Calculations on the 119Sn nuclear gamma resonance (NGR) spectrum of trigonal HfZrSnC (space group P-3m1) with DFT-r2SCAN yield an isomer shift at Sn nuclei (CaSnO$_3$ or SnO$_2$ standard) of 2.04 mm/s, a nuclear quadrupole splitting of Sn of 2.47 mm/s, a principal component of the electric field gradient at the tin site of -29.8 ×10²¹ V/m² and a (V$_{xx}$ − V$_{yy}$)/V$_{zz}$ at the Sn site of 0.00.
With DFT-r2SCAN, we obtain for tetragonal MgAl$_2$SiN$_4$ (space group I-42m) an rms vibrational amplitude of magnesium along a single axis at T = 298 K of 0.065 angstrom, an rms vibrational amplitude of aluminum along a single axis at T = 298 K of 0.056 angstrom, an rms vibrational amplitude of silicon along a single axis at T = 298 K of 0.051 angstrom and an rms vibrational amplitude of nitrogen along a single axis at T = 298 K of 0.060 angstrom.
Calculations on orthorhombic LaInO$_3$ with AM05 yield a cell volume per atom of 14 Å³/atom. Experiment gives LaInO3 (Pnma) a volume of 13.97 Å³/atom (295 K, diffraction).
Calculations on Ba2AlGeP (space group P21/m) with r2SCAN+rVV10 yield a highest phonon frequency ω$_{max}$ of 464 cm⁻¹, a frequency of the highest longitudinal optical (LO) mode at the Γ point of 463 cm⁻¹, a phonon band centre of 153 cm⁻¹, a Debye temperature θ$_D$ from the average phonon frequency of 294 K, a maximum phonon gap width Δω$_{max}$ of 124 cm⁻¹ and a zero-point energy (ZPE) of 28.5 meV atom⁻¹.
With rev-vdW-DF2, we obtain for CoScTe (space group F-43m) a calculated bandgap of 0.9 eV.
With r2SCAN + SOC, we obtain for electrons in Bi2S6O21 (space group P-1) (remark: The electrons are so heavy that they may hop rather than move in bands, which the calculation assumes) a highest power factor normalised by the relaxation time at 300 K of 3.4 ×10¹⁰ W/(m K² s), a highest power factor normalised by the relaxation time at 600 K of 2.8 ×10¹⁰ W/(m K² s) and a highest power factor normalised by the relaxation time at 900 K of 2.3 ×10¹⁰ W/(m K² s).
Calculations on KNa2FeO3 (space group Pnma) with DFT-HSE06 yield an optical dielectric constant of 3.04, an optical refractive index of 1.74, a birefringence of 0.057, a sub-gap reflectivity R of 0.073 and an electronic polarizability α$_e$ of 9.94 Å³ per formula unit.
With DFT-r2SCAN, we obtain for monoclinic YbThGe$_2$O$_7$ (space group C2) an imaginary part of the dielectric constant due to interband transitions at 0.5 eV of 4.9, an imaginary part of the dielectric constant due to interband transitions at 0.75 eV of 1.6, an imaginary part of the dielectric constant due to interband transitions at 1 eV of 1.6, an imaginary part of the dielectric constant due to interband transitions at 1.25 eV of 1.7, an imaginary part of the dielectric constant due to interband transitions at 1.5 eV of 1.6 and an imaginary part of the dielectric constant due to interband transitions at 2 eV of 1.4.
With r2SCAN+rVV10, we obtain for cubic NdMg$_2$(100) on top of hexagonal GdInO$_3$(10-10) a shortest distance across the interface of 1.93 angstrom and an interfacial dipole of 0.401 eV.
Calculations on MgB2O4 (space group Pbcn) with DFT-r2SCAN yield a lattice vibrational free energy at 50 K of 114 meV atom⁻¹, a lattice vibrational free energy at 100 K of 113 meV atom⁻¹, a lattice vibrational free energy at 200 K of 108 meV atom⁻¹, a lattice vibrational free energy at 298 K of 97 meV atom⁻¹, a lattice vibrational free energy at 600 K of 36 meV atom⁻¹ and a lattice vibrational free energy at 1000 K of -92 meV atom⁻¹.
With OFR2, we obtain for hexagonal AlZr$_4$InC$_2$ (space group P-6m2) a cell volume per atom of 18 Å³/atom.
With DFT-r2SCAN, we obtain for tetragonal Sc$_2$CoCu$_2$ (space group I4/mmm) a magnetisation μ$_{0M}$ of 0.050 T and a Fermi-level spin polarization of 16 %.
Calculations on ZnScInS4 (space group Imma) with DFT-r2SCAN yield a first moment of the normalized zinc partial phonon density of states of 136 cm⁻¹, a first moment of the normalized scandium partial phonon density of states of 206 cm⁻¹, a first moment of the normalized indium partial phonon density of states of 116 cm⁻¹ and a first moment of the normalized sulfur partial phonon density of states of 245 cm⁻¹.
With DFT-r2SCAN, we obtain for hexagonal Ta$_2$MnAl$_3$ (space group P6$_3$/mmc) a principal component of the electric field gradient at the tantalum site of 5.67 ×10²¹ V/m², a (V$_{xx}$ − V$_{yy}$)/V$_{zz}$ at the Ta site of 0.51, a Ta quadrupolar coupling magnitude of 435 MHz, a highest Ta NQR frequency of 90.6 MHz, a principal component of the electric field gradient at the manganese site of 1.41 ×10²¹ V/m² and a (V$_{xx}$ − V$_{yy}$)/V$_{zz}$ at the Mn site of 0.36.
Calculations on ScAl6GaN8 (space group P3m1) (+3.6% uniaxial strain along [0001], other dimensions held) with PBEsol+SOC yield a calculated bandgap of 2.4 eV.
With DFT-r2SCAN, we obtain for cubic Y$_2$RuPd (space group Fm-3m) a ħω_p (intraband, unscreened) of 4.19 eV, a lowest plasmon frequency of 10.99 eV, a plasmonic FOM (−Re ε/Im ε) at 633 nm of 0.47, a solar absorptance α$_s$ (opaque) of 39 %, a luminous transmittance T$_{lum}$ for a 10 nm thin film of 36 % and a mean imaginary dielectric constant ε₂ due to interband transitions at wavelengths of 800 to 2500 nm of 39.